First-principles data

PBE0 predicts that Ni3(BO3)2 (Pnnm) has an atomic volume of 9.1 Å³ per atom. In experiments on it, the volume is 9.07 Å³/atom (diffraction).
vdW-DF3-opt2 predicts that SrIrGe3 (I4mm) has an atomic volume of 20.2 Å³ per atom.
HSE06 predicts that Ni8MnRh15O32 (P1) has an atomic volume of 10.8 Å³ per atom.
r2SCAN predicts that Fe3Pd12Ga (P4/mmm) has an atomic volume of 14.4 Å³ per atom.
LDA predicts that Ni2AuAg (Fm-3m) has an atomic volume of 13.2 Å³ per atom.
r2SCAN predicts that LiSrBO3 (P21/c) has an atomic volume of 11.7 Å³ per atom. In experiments on it, the volume is 11.64 Å³/atom (diffraction).
r2SCAN gives Cd4MgTe5 (R3m) an atomic volume of 35.0 Å³ per atom.
r2SCAN predicts that Co5Ir2Ga (Amm2) has an atomic volume of 12.2 Å³ per atom.
TM gives NbNi (Pmma) (-1.2% uniaxial deformation along [001]) an atomic volume of 13.9 Å³ per atom.
r2SCAN gives CdRhF6 (R-3) an atomic volume of 13.7 Å³ per atom.
r2SCAN predicts that ordered In0.875Al0.125As (R3m) has an atomic volume of 27.8 Å³ per atom.
r2SCAN predicts that Ba4Pt9Au3 (R-3m) has an atomic volume of 25.2 Å³ per atom.